crystal & symmetry & system & experimental value & functional & remark & result \\
\hline
LaCo$_3$O$_6$ (lanthanum cobalt oxide) & C2/m & - & - & r2SCAN+U & - & 5d-projected electron count per La site in the occupied bands 1.0; normalized first moment of the occupied La 5d projected density of states about the VBM -3.79 eV; 4f-projected electron count per La site in the occupied bands 0.2; normalized first moment of the occupied La 4f projected density of states about the VBM -2.39 eV; 3d-projected electron count per Co site in the occupied bands 7.2; normalized first moment of the occupied Co 3d projected density of states about the VBM -2.00 eV \\
Hf$_3$NiPt$_2$Zn$_3$ intermetallic & P-62m & - & - & r²SCAN & - & PDOS(E$_F$) of hafnium 5d orbitals per eV per atom of Hf 0.91; PDOS(E$_F$) of nickel 3d orbitals per eV per atom of Ni 0.43; PDOS(E$_F$) of platinum 5d orbitals per eV per atom of Pt 0.15; PDOS(E$_F$) of zinc 3d orbitals per eV per atom of Zn 0.013 \\
Ta$_{77}$N$_{23}$ glass & - & - & - & r²SCAN & a learned potential made the glass; some cells are partly ordered & density ρ 15.2 g/cm³ \\
SrCu2GaF8 & P-1 & - & - & HSE06 & - & largest unsigned sphere-projected magnetic moment among copper sites 0.44 μ_B \\
La5AuIn4 & P4/mmm & - & - & r²SCAN & - & theoretical bandgap 0.00 eV \\
Cr1 Ge1 Li4 O6 & C2 & - & - & r2SCAN+U & - & net spin moment 0.17 μ_B/atom \\
o-phosphorus(V) oxide & - & - & - & r²SCAN & signs depend on the cell's orientation & d$_{15}$ -6.1 pC/N; d$_{24}$ -36.4 pC/N; d$_{31}$ 2.6 pC/N; d$_{32}$ -1.1 pC/N; d$_{33}$ -11.1 pC/N \\
Ca1 F1 N1 Sr1 & R3m & - & - & r²SCAN & - & DOS effective mass m$_d$* of the conduction band 0.40 mₑ; conduction band effective density of states N$_c$ at 300 K 6.4e+18 per cm³; spacing of the two lowest CBs 2.08 eV; effective mass of holes 5.8 mₑ; valence-band density-of-states effective mass 32 mₑ; N$_v$ at 300 K 4.6e+21 per cm³ \\
AlWO4 & Cmmm & - & - & r2SCAN+U & - & B$_0$ 249 GPa \\
CdSnN2 & I-42d & - & - & vdW-DF-cx & - & theoretical bandgap 0.00 eV \\
HfFeGe$_2$ (hafnium iron germanide) & Pbam & - & - & r²SCAN & - & PDOS(E$_F$) of hafnium 5d orbitals per eV per atom of Hf 0.46; PDOS(E$_F$) of iron 3d orbitals per eV per atom of Fe 0.75; PDOS(E$_F$) of germanium 4s orbitals per eV per atom of Ge 0.031; PDOS(E$_F$) of germanium 4p orbitals per eV per atom of Ge 0.17 \\
Mg5 S4 Se1 & I4/mmm & vacancy on the selenium sublattice & - & r2SCAN with HSE06 band edges & further charges may be stable & PL FWHM (300 K, hole capture, initial charge +1) 0.52 eV \\
Mo1 S4 Se4 W3 & P-6m2 & - & - & r2SCAN+rVV10 & - & avg. Bader vol. (W) 13.6 Å^3; avg. Bader vol. (Mo) 12.7 Å^3; avg. Bader vol. (Se) 23.1 Å^3; avg. Bader vol. (S) 21.5 Å^3 \\
cadmium hafnate & R-3 & - & - & HSE06 & - & theoretical bandgap 4.56 eV \\
Ba3Ca2Si2N6 & C2/c & - & - & r²SCAN & - & convex hull distance ΔE$_{hull}$ 0.0 meV per atom; E$_{coh}$ 4.95 eV/atom; density ρ 4.69 g/cm³ \\
Ga$_{40}$O$_{60}$ glass & - & arsenic on the gallium site, ⟨…⟩ over sites & - & HSE06 & this method failed its lab check; a learned potential made the glass; often metastable & transition level ε(−1/0) measured from the VBM 4.66 eV; transition level ε(−1/0) measured down from the CBM -0.91 eV \\
O5 S1 Sr2 & C2/m & - & - & HSE06 & - & theoretical direct gap E$_g$^dir 4.58 eV; theoretical E$_{gap}$ with SO coupling 4.54 eV \\
tripotassium arsenide & P6$_3$cm & - & K3As (P63/mmc): volume = 36.99 Å³/atom (diffraction) & r2SCAN+rVV10 & - & volume 36.3 Å³ per atom \\
Cd2SnGeP4 & I-4 & (110) surface, ending in CdGeP2 over P, from the bulk band edges & - & HSE06 & - & surface ionization potential 5.66 eV \\
HfNi$_{12}$Zn$_2$Ga intermetallic & P4/mmm & - & - & r²SCAN & - & net spin magnetic moment including spin–orbit interaction 3.80 μB per formula unit \\
InGaS$_3$ (indium gallium sulfide) & Cmc2$_1$ & - & - & HLE17 & - & effective mass of electrons 0.30 mₑ \\
La$_2$PdCu$_3$Al$_4$ intermetallic & P-4m2 & - & - & r²SCAN & - & Im ε$_{inter}$ at ħω = 3 eV 7.2; Im ε$_{inter}$ at ħω = 5 eV 8.3 \\
MgAgCl$_3$ (magnesium silver chloride) & P-31m & +2.4% isotropic strain within the (11-20) plane & - & HSEsol & - & theoretical lowest direct band-gap energy E$_{dir}$ 4.467 eV \\
claudetite I (diarsenic trioxide) & - & at a temperature of 300 K & - & r2SCAN+rVV10 & - & third-order anharmonic force in classically sampled thermal configurations as a percent of the harmonic force 15; 4ph percentage of the scattering rate of heat-carrying modes 25; coherence contribution to lattice thermal conductivity in percent 11 \\
Zr3Zn4Al2 & C2/m & - & - & r²SCAN & - & principal EFG component V$_{zz}$ at the Al site 2.17 ×10²¹ V/m²; Al-site field-gradient asymmetry parameter 0.11; Al quadrupolar coupling magnitude 7.67 MHz; max. NQR freq. (Al) 2.30 MHz \\
Li$_2$NaZnF$_6$ (lithium sodium zinc fluoride) & Fm-3m & - & - & r²SCAN & - & density ρ 2.777 g/cm³; average distance from each atom to its closest neighbor 2.111 Å; lattice parameter along the a axis 8.027 Å; avg. NN distance at the Li site (12 neighbors) 2.840 Å \\
NiC4N6 & P42/mnm & - & - & r²SCAN & - & Ni-projected mean phonon frequency 209 1/cm; C-projected mean phonon frequency 844 1/cm; N-projected mean phonon frequency 614 1/cm \\
Nb$_2$ZnC (niobium zinc carbide) & P6$_3$/mmc & -1% isotropic strain within the (10-10) plane & - & PET-OMat-S (machine-learned potential) & - & elastic strain energy 2.295 meV per atom; average in-plane stress (tensile positive) -2.551 GPa \\
K$_3$Bi$_3$NpS$_8$ (potassium bismuth neptunium sulfide) & R-3m & - & - & r2SCAN+rVV10 & - & net spin moment 0.00 μ_B/atom \\
YScC (yttrium scandium carbide) & C2/m & - & - & r2SCAN+rVV10 & - & 4d-projected electron count per Y site in the occupied bands 1.9; 3d-projected electron count per Sc site in the occupied bands 1.6; 2p-projected electron count per C site in the occupied bands 3.5; mean energy of the filled carbon 2p states measured from the Fermi level -2.24 eV \\
wurtzite beryllium telluride & - & - & - & r2SCAN, at 300 K with vibrations & - & vibrationally corrected r²SCAN volume at 300 K 22.93 Å³ per atom \\
Sr$_3$Al$_2$P$_4$ (strontium aluminum phosphide) & C2/c & magnesium on the aluminum site & - & r2SCAN with HSE06 band edges & further charges may be stable & transition level ε(−1/0) measured from the VBM 0.14 eV; transition level ε(−1/0) measured down from the CBM 1.83 eV \\